Simulation summary

With r²SCAN, we obtain for NbW intermetallic in Fd3̄m (uniaxially strained by -2% along [001]) a lowest optical phonon at the zone centre (negative if imaginary) of 170.4 cm⁻¹. Calculations on CoCuTi₂ intermetallic in Imm2 with r²SCAN yield a lowest optical phonon at the zone centre (negative if imaginary) of 104.6 cm⁻¹. With AM05, we obtain for alpha-Ti in P63/mmc (+2.4% biaxial strain in the (10-10) plane) a lowest optical phonon at the zone centre (negative if imaginary) of 120.9 cm⁻¹. With HSE06+D3(BJ), we obtain for VNICl3 in P-1 a lowest optical phonon at the zone centre (negative if imaginary) of 48.80 cm⁻¹. Calculations on beryllium zinc telluride (BeZn₃Te₄) in P4̄m2 with GGA-PBEsol yield a lowest optical phonon at the zone centre (negative if imaginary) of 48.37 cm⁻¹, a mean lattice thermal conductivity at 300 K of 14.96 W/(m K), a lattice thermal conductivity across the c axis at 300 K of 16.06 W/(m K), a lattice thermal conductivity along the c axis at 300 K of 12.75 W/(m K) and a mean lattice thermal conductivity at 300 K with a single isotope of each element of 15.61 W/(m K). With PET-OMat-S (machine-learned potential), we obtain for Au2HgSiS2Se2 in C2 (on the lattice of Ag2HgSiS2Se2) a lowest optical phonon at the zone centre (negative if imaginary) of 29.59 cm⁻¹. Calculations on MnBa₂O₂Cl₂ in I4/mmm with r2SCAN+rVV10 (remark: not the ground state) yield a lowest optical phonon at the zone centre (negative if imaginary) of 73.76 cm⁻¹. Calculations on KSbS₂ in C2/c (uniaxially strained by +1.5% along [010]) with GGA-PBEsol yield a lowest optical phonon at the zone centre (negative if imaginary) of 53.27 cm⁻¹, a mean lattice thermal conductivity at 300 K of 1.257 W/(m K) and a mean lattice thermal conductivity at 300 K with a single isotope of each element of 1.261 W/(m K). As measured, unstrained KSbS2 (C2/c) has a thermal conductivity of 1.58 W/(m K) (300 K).